Re2Nd [P6_3/mmc] / r²SCAN (remark: 4f levels left out) / energy above hull (E_hull): 21 meV per atom / D(EF): 0.75 per eV per atom / bare electronic specific heat coefficient γ: 5.31 mJ/(mol K²) / theoretical density: 14.72 g/cm^3 / spin-orbit-corrected formation energy per atom: -0.003 eV atom⁻¹
InPd2Tm2 [P4/mbm] / r²SCAN / energy above hull (E_hull): 0.0 meV per atom / D(EF): 0.46 per eV per atom / bare electronic specific heat coefficient γ: 5.40 mJ/(mol K²) / theoretical density: 10.53 g/cm^3
Ir6WNb [P4/mmm] / r²SCAN / energy above hull (E_hull): 31 meV per atom / cohesive energy per atom: 7.64 eV atom⁻¹ / D(EF): 0.40 per eV per atom / bare electronic specific heat coefficient γ: 7.52 mJ/(mol K²) / theoretical density: 20.25 g/cm^3 / spin-orbit-corrected formation energy per atom: -0.488 eV atom⁻¹
Al5Ni2NbTi2 [P4/mbm] / r²SCAN / energy above hull (E_hull): 80 meV per atom / cohesive energy per atom: 4.80 eV atom⁻¹ / D(EF): 0.69 per eV per atom / bare electronic specific heat coefficient γ: 16.2 mJ/(mol K²) / theoretical density: 4.98 g/cm^3
La2Ni2GaAl [Pm] / r²SCAN / energy above hull (E_hull): 47 meV per atom / cohesive energy per atom: 4.46 eV atom⁻¹ / D(EF): 0.75 per eV per atom / bare electronic specific heat coefficient γ: 10.68 mJ/(mol K²) / theoretical density: 6.86 g/cm^3
Y2Zr3Si4 [P21/c] / r²SCAN / energy above hull (E_hull): 0.0 meV per atom / cohesive energy per atom: 5.83 eV atom⁻¹ / D(EF): 0.61 per eV per atom / bare electronic specific heat coefficient γ: 12.87 mJ/(mol K²) / theoretical density: 5.15 g/cm^3
CrPdO2 [R-3m] / r²SCAN / energy above hull (E_hull): 0.0 meV per atom / cohesive energy per atom: 5.01 eV atom⁻¹ / D(EF): 0.13 per eV per atom / bare electronic specific heat coefficient γ: 1.20 mJ/(mol K²) / theoretical density: 7.08 g/cm^3; vs measured: Sommerfeld coefficient = 1.4 mJ/(mol K²) (in the antiferromagnetic state, from 0.35 to 4 K, by heat capacity, on a polycrystal)
ordered Mg2.5Zn0.5In4 [I-4] / r²SCAN / energy above hull (E_hull): 91 meV per atom / cohesive energy per atom: 2.11 eV atom⁻¹ / D(EF): 0.41 per eV per atom / bare electronic specific heat coefficient γ: 6.79 mJ/(mol K²) / theoretical density: 5.47 g/cm^3
MnNiRbS3 [P2_1/m] / r²SCAN / energy above hull (E_hull): 77 meV per atom / cohesive energy per atom: 3.82 eV atom⁻¹ / D(EF): 0.21 per eV per atom / bare electronic specific heat coefficient γ: 3.00 mJ/(mol K²) / theoretical density: 3.59 g/cm^3
Zn7AuAg2 [Cm] / r²SCAN / energy above hull (E_hull): 68 meV per atom / cohesive energy per atom: 1.98 eV atom⁻¹ / D(EF): 0.25 per eV per atom / bare electronic specific heat coefficient γ: 5.9 mJ/(mol K²) / theoretical density: 9.18 g/cm^3 / spin-orbit-corrected formation energy per atom: -0.038 eV atom⁻¹
RhTe2 [Pa-3] / r²SCAN / energy above hull (E_hull): 37 meV per atom / cohesive energy per atom: 3.76 eV atom⁻¹ / D(EF): 0.66 per eV per atom / bare electronic specific heat coefficient γ: 4.65 mJ/(mol K²) / theoretical density: 8.66 g/cm^3 / spin-orbit-corrected formation energy per atom: -0.421 eV atom⁻¹; vs measured: density = 8.84 g/cm³ (pyrite, polycrystal)
CrP2 [Cmc2_1] / r²SCAN / energy above hull (E_hull): 96 meV per atom / cohesive energy per atom: 3.75 eV atom⁻¹ / D(EF): 0.07 per eV per atom / bare electronic specific heat coefficient γ: 0.54 mJ/(mol K²) / theoretical density: 4.93 g/cm^3
Y6Te3Se2S [C2/m] / r2SCAN+rVV10 / energy above hull (E_hull): 35 meV per atom / cohesive energy per atom: 5.36 eV atom⁻¹ / D(EF): 0.30 per eV per atom / bare electronic specific heat coefficient γ: 8.5 mJ/(mol K²) / theoretical density: 5.93 g/cm^3 / spin-orbit-corrected formation energy per atom: -1.853 eV atom⁻¹
Sc3HfIr4 [I4/mmm] / r²SCAN / energy above hull (E_hull): 12 meV per atom / cohesive energy per atom: 6.96 eV atom⁻¹ / D(EF): 0.50 per eV per atom / bare electronic specific heat coefficient γ: 9.52 mJ/(mol K²) / theoretical density: 13.33 g/cm^3 / spin-orbit-corrected formation energy per atom: -1.077 eV atom⁻¹
Ba2PtAuZn6 [Fm-3m] / r²SCAN / energy above hull (E_hull): 94 meV per atom / cohesive energy per atom: 2.58 eV atom⁻¹ / D(EF): 0.54 per eV per atom / bare electronic specific heat coefficient γ: 12.7 mJ/(mol K²) / theoretical density: 7.39 g/cm^3 / spin-orbit-corrected formation energy per atom: -0.386 eV atom⁻¹
InCu5Eu [R-3m] / r²SCAN / energy above hull (E_hull): 6 meV per atom / cohesive energy per atom: 3.62 eV atom⁻¹ / D(EF): 0.45 per eV per atom / bare electronic specific heat coefficient γ: 7.49 mJ/(mol K²) / theoretical density: 8.76 g/cm^3
SrHf3As4 [P63/mmc] / r²SCAN / energy above hull (E_hull): 47 meV per atom / cohesive energy per atom: 5.24 eV atom⁻¹ / D(EF): 0.29 per eV per atom / bare electronic specific heat coefficient γ: 5.44 mJ/(mol K²) / theoretical density: 8.73 g/cm^3 / spin-orbit-corrected formation energy per atom: -1.190 eV atom⁻¹
ZrMg7 [P-6m2] / r²SCAN / energy above hull (E_hull): 66 meV per atom / cohesive energy per atom: 2.15 eV atom⁻¹ / D(EF): 0.57 per eV per atom / bare electronic specific heat coefficient γ: 10.72 mJ/(mol K²) / theoretical density: 2.41 g/cm^3
Pd2La5Ge [I4/mcm] / r²SCAN / energy above hull (E_hull): 44 meV per atom / cohesive energy per atom: 4.64 eV atom⁻¹ / D(EF): 0.82 per eV per atom / bare electronic specific heat coefficient γ: 15.44 mJ/(mol K²) / theoretical density: 7.20 g/cm^3
Ca3RhBi2 [Pnma] / r2SCAN+rVV10 / energy above hull (E_hull): 40 meV per atom / cohesive energy per atom: 3.77 eV atom⁻¹ / D(EF): 0.33 per eV per atom / bare electronic specific heat coefficient γ: 4.62 mJ/(mol K²) / theoretical density: 6.25 g/cm^3 / spin-orbit-corrected formation energy per atom: -0.822 eV atom⁻¹
AlGa6Ag [P-1] / r²SCAN / energy above hull (E_hull): 110 meV per atom / cohesive energy per atom: 2.84 eV atom⁻¹ / D(EF): 0.32 per eV per atom / bare electronic specific heat coefficient γ: 6.00 mJ/(mol K²) / theoretical density: 6.16 g/cm^3
GaRh9W2 [P4/mmm] / r²SCAN / energy above hull (E_hull): 0.0 meV per atom / cohesive energy per atom: 5.97 eV atom⁻¹ / D(EF): 0.54 per eV per atom / bare electronic specific heat coefficient γ: 15.4 mJ/(mol K²) / theoretical density: 13.47 g/cm^3 / spin-orbit-corrected formation energy per atom: -0.316 eV atom⁻¹
Zn6Ni6Zr [Immm] / r²SCAN / energy above hull (E_hull): 52 meV per atom / cohesive energy per atom: 3.52 eV atom⁻¹ / D(EF): 0.48 per eV per atom / bare electronic specific heat coefficient γ: 14.8 mJ/(mol K²) / theoretical density: 8.38 g/cm^3
Ba2SrPd4Sb3 [P-4m2] / r2SCAN+rVV10 / energy above hull (E_hull): 56 meV per atom / cohesive energy per atom: 4.15 eV atom⁻¹ / D(EF): 0.43 per eV per atom / bare electronic specific heat coefficient γ: 10.2 mJ/(mol K²) / theoretical density: 7.57 g/cm^3 / spin-orbit-corrected formation energy per atom: -0.890 eV atom⁻¹